Calculated properties

r2SCAN with HSE06 band edges gives an arsenic-site vacancy ($\mathrm{V_{As}}$) in rhombohedral CdGa$_4$As$_4$S (space group R3m) (site 3a: 0 0 0.05) (remark: further charges may be stable) an unpaired-spin count for q = +3 of 0.00, an unpaired-spin count for q = +1 of 0.00, an unpaired-spin count for q = 0 of 1 and an unpaired-spin count for q = -1 of 0.00.
r2SCAN with spin–orbit coupling gives holes in MgZnSi2P4 (space group I-4) a max. power factor/τ (T = 300 K) of 21 ×10¹⁰ W/(m K² s), a max. power factor/τ (T = 600 K) of 58 ×10¹⁰ W/(m K² s) and a max. power factor/τ (T = 900 K) of 81 ×10¹⁰ W/(m K² s).
r2SCAN+rVV10 predicts that monoclinic C$_{10}$H$_6$N$_2$O$_4$Se$_2$ (space group P2$_1$/c) has a volume of 12 A^3/atom. Experimentally, C10H6N2O4Se2 (P21/c) has a volume of 12.38 Å³/atom (293 K, diffraction).
r2SCAN meta-GGA predicts that rhombohedral WCu$_5$ (space group R32) has a volume of 12 A^3/atom.
r2SCAN+rVV10 predicts that monoclinic Tl$_3$OsBr$_2$Cl$_6$ (space group C2/m) has a DOS-weighted average of E − E$_{VBM}$ over occupied Br 4p states of -1.09 eV, an occupation n_3p per Cl atom of 5.3 and a DOS-weighted average of E − E$_{VBM}$ over occupied Cl 3p states of -3.24 eV.
r2SCAN with spin–orbit coupling predicts that electrons in PbV2O6 (space group C2/m) (remark: The electrons are so heavy that they may hop rather than move in bands, which the calculation assumes) has a max. power factor/τ (T = 300 K) of 13 ×10¹⁰ W/(m K² s), a max. power factor/τ (T = 600 K) of 16 ×10¹⁰ W/(m K² s) and a max. power factor/τ (T = 900 K) of 15 ×10¹⁰ W/(m K² s).
r2SCAN meta-GGA gives trigonal TiVSb (space group P$\bar{3}$m1) a magnetic moment per atom of 0.1 μB/atom.
r2SCAN meta-GGA predicts that cubic HfZrCuZn (space group F$\bar{4}$3m) has a 450 nm reflectance of 43 %, a 550 nm reflectance of 52 %, a 633 nm reflectance of 52 % and a 650 nm reflectance of 52 %.
r2SCAN meta-GGA gives MoTc2C2 (space group P-6m2) a ρ$_{calc}$ of 9.61 g/cm3, an E$_{compound}$ − E$_{competing}$ phases of 15 meV per atom, a cohesive energy of the solid of 6.78 eV atom⁻¹ and a total DOS at the Fermi energy of 0.30 per eV per atom.
r2SCAN+rVV10 gives C18H14ClP (space group P-1) an effective hole mass 12° away from the [1$\bar{1}$0] direction of 10 m0, an effective hole mass 19° away from the [110] direction of 22 m0 and a valence-band hole effective mass at an angle of 10° to c of 31 m0.
r2SCAN meta-GGA gives ScTa2Ir9 (space group P4/mmm) an absorptive part of the interband relative permittivity at 0.5 eV of 39, an absorptive part of the interband relative permittivity at 0.75 eV of 28, an absorptive part of the interband relative permittivity at 1 eV of 28, an absorptive part of the interband relative permittivity at 1.25 eV of 39, an absorptive part of the interband relative permittivity at 1.5 eV of 25 and an absorptive part of the interband relative permittivity at 2 eV of 22.
r2SCAN meta-GGA predicts that Na2Ti3O7-type lithium trititanate has a shortest Ti–O distance of 1.75 Å and a shortest Li–O distance of 1.95 Å.
r2SCAN meta-GGA gives a monoclinic PtGeSb(010) slab (space group P2$_1$/c) (6.4 Å thick layer) an average nearest-neighbour interatomic distance of 2.512 Å, a separation of the film's two opposite outermost atomic planes of 4.917 Å and a separation of the closest pair of atoms of 2.432 Å.
r2SCAN meta-GGA predicts that Ca3Ag2In9 (space group Immm) has a C44 of 31.5 GPa, a C55 of 21.5 GPa and a C66 of 29.5 GPa.
r2SCAN meta-GGA predicts that orthorhombic W$_2$BeB (space group Amm2) has a W 5d partial density of states at the Fermi level per eV per W atom of 0.64 and a B 2p partial density of states at the Fermi level per eV per B atom of 0.095.
r2SCAN+rVV10 predicts that trigonal SrCu$_2$Te$_2$ (space group P$\bar{3}$m1) has an in-plane (ab) hole effective mass of 0.31 m0 and a hole effective mass along c of 0.82 m0.
r2SCAN meta-GGA predicts that monoclinic NiSiAsP$_2$ (space group Cm) has a nickel electric field gradient (V$_{zz}$) of 3.05 ×10²¹ V/m², a η of the EFG at Ni of 0.42, an abs(C$_Q$) for Ni of 11.9 MHz, a highest ν$_{NQR}$(Ni) of 6.14 MHz, a silicon electric field gradient (V$_{zz}$) of -3.23 ×10²¹ V/m² and a η of the EFG at Si of 0.10.
r2SCAN+U shifted to the HSE06 gap gives Ni(SeO3)2 (space group P21/c) a theoretical absorption edge offset above E$_g$ of 0.25 eV, a direct absorption edge (α = 10 μm⁻¹) of 2.74 eV, a direct absorption coefficient at 589 nm of 0.00 per μm and an ideal solar cell efficiency η (thickness L = 0.5 μm, direct absorption) of 10.0 %.
r2SCAN meta-GGA predicts that the amorphous-SiO$_2$/mostly crystalline HfO$_2$ interface with an oxide layer of Na and Mo in a 75:25 ratio (remark: a learned potential made the glass) has a change in threshold voltage of -1.388 V, an increase in total thickness (Δd) of 2.274 Å and an excess energy per cation over the crystalline oxide of -1.165 eV.
DD-RSH-CAM predicts that a nitrogen-site vacancy ($\mathrm{V_{N}}$) in cubic strontium nitride fluoride (Sr$_2$NF) (space group Fd$\bar{3}$m) has a (+3/+2) thermodynamic transition level above the valence band edge of 0.43 eV and a (+3/+2) thermodynamic transition level below the conduction band edge of 2.86 eV.
r2SCAN meta-GGA predicts that monoclinic VMn$_2$ (space group C2/m) (remark: doubtful) has a ρ$_{calc}$ of 6.318 g/cm3, an average nearest-neighbour interatomic distance of 2.553 Å, an a of 9.100 Å, a lattice parameter b of 4.254 Å, a c-axis lattice parameter of 5.249 Å and a conventional-cell β of 123.7 degrees.
r2SCAN with HSE06 band edges gives bismuth on the yttrium site ($\mathrm{Bi_{Y}}$) in tetragonal YBi(PO$_4$)$_2$ (space group I$\bar{4}$m2) (remark: further charges may be stable) a zero-phonon line for hole capture in charge state -4 of 4.53 eV, a relaxation energy for hole capture in charge state -4 of 0.88 eV, a mean phonon energy E$_{ph}$ for capture of a hole by the -4 charge state of 51 meV, a lower bound on the HR factor for hole capture at charge -4 of 17.2, a crossing-point barrier for nonradiative multiphonon hole capture by the center in charge state -4 of 3.76 eV and a photoluminescence peak energy for radiative recombination of a valence-band hole with the defect in charge state -4 of 3.65 eV.
MEAM (force field) predicts that hcp calcium has a volume of 44 A^3/atom. Experiment gives Ca (Fm-3m) a volume of 43.34 Å³/atom (diffraction).
r2SCAN meta-GGA gives orthorhombic Y$_6$Ag$_5$In (space group Cmmm) a L* value of 72, a CIELAB red-green coordinate a* of 0.00, a colour coordinate b* of 10 and a CIELAB chroma C* of 10.